Computed values

crystal, space group, case, theory, result, expt.
BaCa4Co2N4, "P4/ncc, no. 130", -, r2SCAN, cell volume per atom 19.0 Å^3/atom, "volume 19.33 Å³/atom (295 K, diffraction)"
Ti6Al2O, "Fm-3m, no. 225", -, r2SCAN, G 63.2 GPa; Young's modulus of elasticity 165 GPa; transverse contraction ratio 0.31; theoretical density 4.40 g/cm³; modulus of hydrostatic compression 143 GPa; universal anisotropy index A^U 2.8, -
In2(N2H6)F8·2H2O, "P-1, no. 2", -, r²SCAN+rVV10, "rms displacement of In along the a axis at 298 K 0.096 Å; In rms displacement from equilibrium along b, ⟨u_b²⟩^(1/2), at 298 K 0.102 Å; rms thermal displacement of In atoms parallel to c at 298 K 0.085 Å; rms displacement of O along the a axis at 298 K 0.110 Å; O rms displacement from equilibrium along b, ⟨u_b²⟩^(1/2), at 298 K 0.135 Å; rms thermal displacement of O atoms parallel to c at 298 K 0.141 Å", -
Nb2GaC MAX phase, P63/mmc, "Al substituting for Ga, 1 in 8", r2SCAN, lattice constant a 3.131 Å; unit-cell edge length c 13.62 Å; average nearest-neighbor distance at the 12-coordinate dopant site 2.986 Å; volume change per atom 0.051 %, -